Bi₂ZnB₂O₇ in Pba2 by r²SCAN -> cell parameter a 10.831 Å, b lattice parameter 11.009 Å, lattice constant c 4.903 Å; vs expt.: a = 10.823, b = 11.016, c = 4.884 Å (293 K, diffraction, on the paper's own axes)
BaSb₂ in P2₁/m by r2SCAN+rVV10 -> volumetric mass density 5.97 g/cm^3
BaAuGa₂Si in Imm2 by r²SCAN -> density of states at the Fermi level 0.34 per eV per atom
Co₄RhS₈ in C2/m by r²SCAN -> elastic constant C11 94.0 GPa, elastic constant C12 73.8 GPa, elastic constant C13 55.8 GPa, elastic constant C22 179 GPa, elastic constant C23 73.5 GPa, elastic constant C33 202 GPa
amorphous Ga25Ge14Se61 by r2SCAN+rVV10 (remark: a learned potential made the glass) -> ion-clamped dielectric constant 7.05, ε(0) 12.0
Y3Ag2Ga in P-3m1 by r²SCAN -> unscreened plasma energy of the conduction electrons 3.74 eV, smallest principal value of unscreened ħω_p 3.52 eV, lowest plasmon frequency 11.58 eV, Q_LSP (−ε′/ε″) at 633 nm 0.02, solar absorptance of an opaque sample 47 %, T_vis of a 10 nm film 35 %
face-centered cubic Pd(111) grown on hexagonal TiSe(101̄0) by r2SCAN+rVV10 -> ideal work of separation (W_sep) 2.68 J m⁻², shortest film–substrate distance 2.36 Å, ΔΦ (film relative to the substrate) 1.32 eV
TlYS₂ in P6₃/mmc by r²SCAN -> ΔE_f -1.74 eV/atom